Task: estimate the r2SCAN result for Ca₂Co₂RhIr₂B₄ (Fmmm).
Answer: resistivity times mean free path along worst axis 20.9 ×10⁻¹⁶ Ω m²

Task: estimate the PBEsol result for a Ta-for-vanadium substitution (Ta_V) in HfTiV₂Ge₂ (I4mm) (substituted fraction x = 1/10).
Answer: substitution energy 0.16 eV

Task: estimate the r2SCAN result for ordered Zr₀.₅Ti₀.₅O₂ (C2/m).
Answer: formation energy -3.46 eV per atom
In experiments on ZrTiO4 (alloy, Pbcn), the formation enthalpy is -2024 kJ/mol (298 K, oxide-melt solution calorimetry).

Task: estimate the r2SCAN result for Fr₃Pt₂O₄ (Cmcm).
Answer: field gradient Vzz (O) -8.71 ×10²¹ V/m², field gradient's asymmetry (O) 0.70, quadrupole coupling size (O) 5.39 MHz and highest NQR line (O) 1.50 MHz

Task: estimate the HSE06 result for Zr₂Sn (I4/mmm).
Answer: bulk modulus 114 GPa

Task: estimate the r2SCAN result for Mg₅Al (P6̄2m).
Answer: plasma frequency 7.31 eV, rms Fermi velocity 9.74 ×10⁵ m/s, resistivity times mean free path 9.71 ×10⁻¹⁶ Ω m², lowest plasma frequency 7.31 eV, highest plasma frequency 7.32 eV and resistivity times mean free path along best axis 9.19 ×10⁻¹⁶ Ω m²

Q: What does r2SCAN+rVV10 give for BeSb₂ (C2/c)?
A: The elastic constant (C46) is -0.1 GPa.

Q: What does HSE06 give for CsKRuO₄ (P2₁/m)?
A: The computed band gap is 2.69 eV.